{"formula": "Cu3Pd4O12", "sg": "Im-3", "xc": "DFT (r2SCAN)", "wavelength of the dip in R(λ) [nm]": 580, "reflectivity at the dip [%]": 35}
{"formula": "WAs", "sg": "#62", "xc": "MS-PBEl", "atomic volume [Å^3/atom]": 16.0}
{"formula": "C15 NbCr2", "case": "(001)-plane biaxial strain: +1.5%", "xc": "MACE-MPA-0 (machine-learned potential)", "atomic volume [Å^3/atom]": 14.2, "expt.": "unstrained NbCr2 (Fd-3m): volume = 14.13 Å³/atom (diffraction)"}
{"formula": "BaMgSi", "sg": "Pnma", "case": "electrons", "xc": "HSE06+SOC", "(S²σ/τ)_max at room temperature [×10¹⁰ W/(m K² s)]": 6.9, "(S²σ/τ)_max at T = 600 K [×10¹⁰ W/(m K² s)]": 24, "(S²σ/τ)_max at T = 900 K [×10¹⁰ W/(m K² s)]": 43}